Computed values

formula, space group, case, method, remark, result, measured
monoclinic LaYIn2Se4, "P2/m, no. 10", -, r2SCAN+rVV10, -, K0 40 GPa, -
tetragonal Sn5SbTe4, "I4/m, no. 87", -, r2SCAN+rVV10, -, elastic constant C16 18.5 GPa, -
PtCu5Al6, Cmmm, -, GGA-PBEsol, -, average volume per atom 13.1 Å^3/atom, -
rhombohedral Ni2Ge2STe3, "R3m, no. 160", same cell size and shape as Pb2Ge2STe3, MACE-MPA-0 (machine-learned potential), without LO-TO splitting, highest-frequency Γ mode without LO–TO splitting 186 cm^-1, -
NiIrIn2, P4/mmm, -, r2SCAN meta-GGA, -, average partial charge on nickel by Bader partitioning -0.34 e; average partial charge on iridium by Bader partitioning -0.93 e; average partial charge on indium by Bader partitioning 0.64 e, -
rhombohedral ScTaC2, "R-3m, no. 166", same cell size and shape as YTaC2, LDA (VWN), -, density of states within about 0.2 eV of the Fermi energy 0.163 states/eV per atom; average electron speed at the Fermi level 5.930 10⁵ m/s, -
orthorhombic PbBi2Ta2O9, "Cmcm, no. 63", -, r2SCAN meta-GGA, -, effective hole mass along the crystallographic c axis 0.65 m0; effective mass of holes in the b direction 1.2 m0, -
monoclinic Cr2ZrS4, "C2/m, no. 12", T = 600 K, r2SCAN meta-GGA, -, frequency at 50% cumulative lattice thermal conductivity for 100 nm grains 74 cm^-1; frequency at 90% cumulative lattice thermal conductivity for 100 nm grains 161 cm^-1, -
trigonal Ca3Au4Zn2In2, "P-3m1, no. 164", -, r2SCAN meta-GGA, -, ε2 at 3 eV excluding the intraband (Drude) term 9.3; ε2 at 5 eV excluding the intraband (Drude) term 5.0, -
orthorhombic AmVO4, "Fddd, no. 70", -, r2SCAN shifted to the HSE06 gap, -, a-axis refractive index at 589 nm 2.23; nb(589 nm) 2.07; nc(589 nm) 2.08, -
monoclinic ZnSiO3 pyroxene, -, -, r2SCAN meta-GGA, -, max. phonon frequency 1125 cm^-1; frequency of the highest longitudinal optical (LO) mode at the Γ point 1125 cm^-1; phonon band center 461 cm^-1; equivalent Debye temperature for the first phonon frequency moment 885 K; widest phononic band gap 50 cm^-1; vibrational zero-point energy 85.8 meV atom⁻¹, -
LaGa2 (10-11)/SrS2 (112), -, -, r2SCAN+rVV10, this method failed a lab check: work of separation, ideal work of separation 1.58 J m⁻², -
orthorhombic Bi2Se3, -, -, r2SCAN+rVV10, -, convex hull distance ΔE_hull 11 meV atom⁻¹; E_coh 3.07 eV/atom; crystal density 7.65 g cm⁻³; E_form (SOC) -0.326 eV/atom, "Bi2Se3 (R-3m): cohesive energy = 2.62 eV per atom (heats of formation), density = 7.67 g/cm³, formation enthalpy = -139.6 kJ/mol (powder, 298 K, EMF of concentration cells)"
orthorhombic Ba6Ag5Ga, "Immm, no. 71", -, r2SCAN meta-GGA, -, density of states at the Fermi level 0.88 per eV per atom, -
orthorhombic Mg5Rh6Bi, "Cmmm, no. 65", -, r2SCAN meta-GGA, -, reflectance at a wavelength of 450 nm 52 %; reflectance at a wavelength of 550 nm 55 %; reflectance at a wavelength of 633 nm 57 %; reflectance at a wavelength of 650 nm 57 %, -
orthorhombic Zr2PtNi, "Amm2, no. 38", -, PET-OMat-S (machine-learned potential), -, K0 150 GPa, -